{"compound": "YIrGe", "space_group": "Pnma", "method": "r²SCAN", "formation energy relative to the convex hull [meV atom⁻¹]": 0.0, "cohesive energy per atom [eV/atom]": 6.06, "DOS(E_F) [per eV per atom]": 0.32, "bare electronic specific heat coefficient γ [mJ/(mol K²)]": 2.28, "volumetric mass density [g/cm³]": 10.49, "formation energy E_f calculated with spin–orbit coupling (SOC) [eV/atom]": -1.009}
{"compound": "RuAl2", "space_group": "I4/mmm", "method": "r²SCAN", "average linear thermal expansion coefficient at 300 K [×10⁻⁶ K⁻¹]": 7.439, "average Grüneisen parameter at 300 K": 1.598, "heat capacity C_p at 300 K [J/(mol K)]": 64.71, "298.15 K entropy [J/(mol K)]": 63.84, "lab value": "RuAl2 (orthorhombic TiSi2 type, Fddd): heat capacity = 62.01 J/(mol K) (ceramic, 300 K, laser flash)"}
{"compound": "GeVSe4", "space_group": "P2/m", "method": "r2SCAN+rVV10", "formation energy relative to the convex hull [meV atom⁻¹]": 96, "cohesive energy per atom [eV/atom]": 3.78, "DOS(E_F) [per eV per atom]": 0.52, "bare electronic specific heat coefficient γ [mJ/(mol K²)]": 7.38, "volumetric mass density [g/cm³]": 5.48}
{"compound": "V4Ge2CN", "space_group": "P-3m1", "method": "r²SCAN", "formation energy relative to the convex hull [meV atom⁻¹]": 37, "cohesive energy per atom [eV/atom]": 5.52, "DOS(E_F) [per eV per atom]": 0.60, "bare electronic specific heat coefficient γ [mJ/(mol K²)]": 11.36, "volumetric mass density [g/cm³]": 6.59}